Computed values

We ran r²SCAN+rVV10 on Bi2Y4PSe (P2/m, No. 10) and found that its mean imaginary dielectric constant ε₂ due to interband transitions at wavelengths of 800 to 2500 nm is 4.9.
We ran r²SCAN+rVV10 with the gap of HSE06, with independent particles on Ga2SrTe4 (Cccm, No. 66) and found that its Im(ñ) of the film at 193 nm is 2.49 and its film refractive index at 193 nm is 1.76.
When FeIF3 (P21/c, No. 14) is calculated with hybrid DFT (HSE06), the computed electronic band gap is 2.0 eV.
We ran DFT (r2SCAN) on Pd2InGa (P63/mmc) and found that its modulus of rigidity is 45.4 GPa, its elastic modulus (E) is 122 GPa, its transverse contraction ratio is 0.34, its theoretical density is 9.62 g cm⁻³, its B is 125 GPa and its universal elastic anisotropy index is 0.68.
When MoB2 (R-3m, No. 166) (spin-orbit: if heavy) is calculated with isotropic Eliashberg theory in r²SCAN, the r2SCAN superconducting transition temperature from isotropic Eliashberg theory including any spin-orbit correction is 6.2 K.
When CoRbAsF6 (P1, No. 1) is calculated with r²SCAN+U, the effective DOS N_v (T = 300 K) is 5.8e+20 cm^-3, the VB1–VB2 splitting in the spin channel of the VBM is 0.12 eV and the ΔE to VB top of opposite spin is 0.73 eV.
When Ti8GaN4 (I4/m, No. 87) is calculated with DFT (r2SCAN), the bulk modulus K is 181 GPa.
When Nb2YN4 (Cmcm, No. 63) is calculated with DFT (r2SCAN), the interband ε_2 at 0.5 eV is 1.3, the interband ε_2 at 0.75 eV is 1.8, the interband ε_2 at 1 eV is 3.9, the interband ε_2 at 1.25 eV is 7.3, the interband ε_2 at 1.5 eV is 8.3 and the interband ε_2 at 2 eV is 6.5.
When Sn4PdIr2 (R-3m, No. 166) is calculated with DFT (r2SCAN), the width of the hyperbolic frequency range is 0.00 eV and the mean imaginary dielectric constant ε₂ due to interband transitions at wavelengths of 800 to 2500 nm is 29.
We ran DFT (r2SCAN) on SnPd5Sc (P4/mmm, No. 123) and found that its real part of the dielectric constant at a wavelength of 633 nm is -0.66 and its imaginary part of the dielectric constant at a wavelength of 633 nm is 33.
When the (021) surface of CsUVO6 (P21/c) (ending in O (out of CsUV2O9) over CsUV2O8 (out of CsUV2O9) and O, from the bulk band edges) is calculated with DFT (r2SCAN), the surface IP is 6.8 eV.
We ran r²SCAN+SOC on Zn3Cs2S4 (Ibam, No. 72) and found that its r2SCAN band gap with spin-orbit coupling is 3.52 eV.
We ran r²SCAN+rVV10 on glassy Ta0.74Ge0.26O2.37 (remark: a learned potential made the glass) and found that its optical relative permittivity ε_opt is 3.97 and its ε(0) is 15.2.
When cubic perovskite ZrBaO3 is calculated with SCAN, the rigidity modulus μ of the isotropic aggregate is 101 GPa, the E_iso is 251 GPa, the ν (polycrystalline) is 0.241, the second-order elastic constant C11 is 315 GPa, the second-order elastic constant C12 is 84.0 GPa and the second-order elastic constant C13 is 84.0 GPa. Experimentally, ZrBaO3 (Pm-3m) has a shear modulus of 103 GPa, a Young's modulus of 243 GPa and a Poisson's ratio of 0.31.
We ran DFT (r2SCAN) on LiRhAl2 (Fm-3m) and found that its computed electronic band gap is 0.0 eV.
We ran DFT (PBEsol) on the point defect Cd_Zn (site 3 of 3) in AlZn7 (P-6m2, No. 187) (1 in 21) and found that its substitution energy is 0.3 eV.